Calculated properties

[r2SCAN+rVV10] Ba3SmInS6 (space group R-3c), at 300 K: phonon frequency at which cumulative κ_lat reaches 50% of the total = 35 cm⁻¹, phonon frequency at which cumulative κ_lat reaches 90% of the total = 125 cm⁻¹
[r2SCAN+U] monoclinic Ca2MnO6Sb (space group #11): calculated smallest direct band-gap energy E_g,dir = 1.18 eV, bandgap calculated with spin–orbit coupling (SOC) = 0.98 eV
[HSE06 hybrid DFT] tetragonal beryllium tungstate (space group #141): calculated smallest direct band-gap energy E_g,dir = 3.79 eV, bandgap calculated with spin–orbit coupling (SOC) = 3.59 eV
[r2SCAN+SOC] vacancy-ordered double perovskite cesium chlorostannate, n-type conduction: Seebeck coefficient at 600 K and a carrier concentration of 1e+18 cm⁻³ = -511 μV/K, Seebeck coefficient at 600 K and a carrier concentration of 1e+19 cm⁻³ = -315 μV/K, Seebeck coefficient at 600 K and a carrier concentration of 1e+20 cm⁻³ = -138 μV/K, Seebeck coefficient at 600 K and a carrier concentration of 1e+21 cm⁻³ = -35 μV/K
[r2SCAN meta-GGA] YRhAgAu (space group Pmmm): number of 4d electrons per yttrium atom in filled states = 2.1, E_F-referenced center of mass of the occupied Y 4d partial DOS = -3.41 eV, number of 4d electrons per rhodium atom in filled states = 8.6, E_F-referenced center of mass of the occupied Rh 4d partial DOS = -2.25 eV, number of 4d electrons per silver atom in filled states = 9.8, E_F-referenced center of mass of the occupied Ag 4d partial DOS = -5.48 eV
[r2SCAN meta-GGA] tetragonal BGdIrN (space group #129): avg. Bader charge (Gd) = 1.86 e, avg. Bader charge (Ir) = -0.70 e, avg. Bader charge (B) = 0.85 e, avg. Bader charge (N) = -2.02 e
[r2SCAN meta-GGA] tetragonal intermetallic Ta5Ir4Pd (space group #123): average volume per atom = 16.0 Å^3/atom
[DFT (PBEsol)] tetragonal intermetallic LaAgIn3 (space group #107): incompressibility = 68 GPa
[r2SCAN meta-GGA] BaB2SnO6 (space group R-3), -1% biaxial strain in the (0001) plane: lowest zone-centre optic mode frequency (negative when imaginary) = 93.30 cm⁻¹, one-third of the trace of the high-frequency dielectric tensor = 3.039, polarization-averaged long-wavelength refractive index = 1.743, n_e − n_o = -0.090
[r2SCAN+rVV10] monoclinic C3H4Cl2CuN2S (space group #14): V_zz(Cu) = -11.2 ×10²¹ V/m², Cu quadrupolar asymmetry parameter η_Q = 0.11, abs(C_Q) for Cu = 59.7 MHz, position of the highest-frequency peak in the copper NQR spectrum = 29.9 MHz, V_zz(S) = 15.0 ×10²¹ V/m², S quadrupolar asymmetry parameter η_Q = 0.27
[PET-OMAD-S (machine-learned potential)] rhombohedral gold indium palladium antimonide (AuIn2Pd2Sb) (space group #166): lowest zone-centre optic mode frequency (negative when imaginary) = 42.59 cm⁻¹
[r2SCAN with HSE06 band edges] HgBeSe2 (space group Pna21), Li on Be's site, in the growth that favours it most (remark: further charges may be stable): formation energy at the VBM for charge state +1 = 0.82 eV, formation energy at the VBM for charge state 0 = 0.78 eV, formation energy at the VBM for charge state -1 = 1.11 eV
[r2SCAN meta-GGA] amorphous Ba31Si30Al26Mg13 oxide (remark: a learned potential made the glass): static dielectric constant = 9.581
[HSE06+SOC] orthorhombic sodium lithium yttrium fluoride (NaLiY2F8) (space group #63), n-type conduction: maximum power factor divided by relaxation time at room temperature = 3.2 ×10¹⁰ W/(m K² s), maximum power factor divided by relaxation time at 600 K = 9.2 ×10¹⁰ W/(m K² s), maximum power factor divided by relaxation time at 900 K = 16 ×10¹⁰ W/(m K² s)
[r2SCAN+rVV10] SnTe(110) (Fm-3m) on top of TiO2(110) (P42/mnm), fit 2: work of separation per unit area = 0.572 J m-2, minimum atom–atom distance between film and substrate = 2.23 Å, interfacial dipole = -0.295 eV
[DFT (PBEsol)] monoclinic CdHgMg2S5Zn (space group #8): incompressibility = 62 GPa
[r2SCAN+rVV10] h-boron nitride (space group #194) (remark: without LO-TO splitting): top zone-centre optical mode = 1371 cm⁻¹; vs experiment: highest zone-centre phonon = 1367 cm⁻¹ (hexagonal, AA' stacking, infrared spectroscopy)
[r2SCAN meta-GGA] trigonal intermetallic Ca2IrZn6 (space group #164): elastic shear modulus = 27.5 GPa, elastic modulus = 73.5 GPa, Poisson's ratio = 0.34, calculated density = 6.91 g/cm3, K = 75.5 GPa, elastic anisotropy index Aᵁ = 2.7
[DFT-LDA] Li2HOCl (space group P4mm), sheet, 1 layer: cleavage energy = 0.74 J m-2
[r2SCAN meta-GGA] monoclinic intermetallic La8IrCu2 (space group #12): E_coh with spin-orbit coupling = 4.30 eV/atom
[MACE-MPA-0 (machine-learned potential)] tetragonal B2C2Sr (space group #127): elastic tensor component C44 = 51.96 GPa, Poisson's ratio (Voigt–Reuss–Hill average) = 0.255, speed of sound (longitudinal, polycrystalline) = 8.065 km/s, transverse sound velocity v_t of the polycrystalline aggregate = 4.625 km/s, θ_D from the mean sound velocity = 675.1 K
[r2SCAN meta-GGA] tetragonal titanium nickel antimonide (Ti3Ni4Sb4) (space group #121): vibrational Helmholtz energy A_vib at 50 K = 36 meV atom⁻¹, vibrational Helmholtz energy A_vib at 100 K = 34 meV atom⁻¹, vibrational Helmholtz energy A_vib at 200 K = 18 meV atom⁻¹, vibrational Helmholtz energy A_vib at 298 K = -7 meV atom⁻¹, vibrational Helmholtz energy A_vib at 600 K = -127 meV atom⁻¹, vibrational Helmholtz energy A_vib at 1000 K = -346 meV atom⁻¹
[HSE06 hybrid DFT] tetragonal barium strontium indium oxide (Ba2SrIn2O6) (space group #139): HSE06 conduction-band complexity factor = 1.1, HSE06 conduction-band effective mass in the light-mass direction = 0.29 m_0, HSE06 electron effective mass along the heaviest direction = 0.77 m_0, smallest HSE06 direct gap between the first and second conduction bands near the band edge = 1.81 eV, assured HSE06 conduction-band complexity factor = 1.1, assured DOS mass m_d* for electrons from HSE06 = 0.38 m_0
[r2SCAN meta-GGA] monoclinic intermetallic WCo2Ni6 (space group #12): number of 5d electrons per tungsten atom in filled states = 5.1, E_F-referenced center of mass of the occupied W 5d partial DOS = -3.78 eV, number of 3d electrons per cobalt atom in filled states = 7.8, E_F-referenced center of mass of the occupied Co 3d partial DOS = -2.54 eV, number of 3d electrons per nickel atom in filled states = 8.8, E_F-referenced center of mass of the occupied Ni 3d partial DOS = -2.26 eV